Simulation summary

With DFT-r2SCAN, we obtain for NbSbO4 (Cm) an average volume per atom of 15.4 Å³/atom. In the lab, NbSbO4 (Pna21) shows a volume of 13.47 Å³/atom (diffraction).

With r²SCAN+rVV10, we obtain for La3NTe3 (P2_1/c) an E_above_hull of 29 meV atom⁻¹, a cohesive energy per atom of 5.45 eV/atom, a calculated density of 5.99 g/cm³ and a formation energy E_f calculated with spin–orbit coupling (SOC) of -1.878 eV/atom.

With DFT-r2SCAN, we obtain for AsMgO6V (P-31c) an absolute value of eQV_zz/h at the vanadium nucleus of 2.93 MHz, a highest pure quadrupole resonance frequency of vanadium of 0.629 MHz, an As-site V_zz of 0.135 ×10²¹ V/m², an EFG asymmetry (As) of 0.00, an absolute value of eQV_zz/h at the arsenic nucleus of 1.02 MHz and a highest pure quadrupole resonance frequency of arsenic of 0.508 MHz.

With HSE06+BSE, we obtain for gold(III) phosphate (C2/c) a binding energy E_b of the lowest-energy direct exciton of 1.847 eV and a first bright exciton energy E_X of 2.836 eV.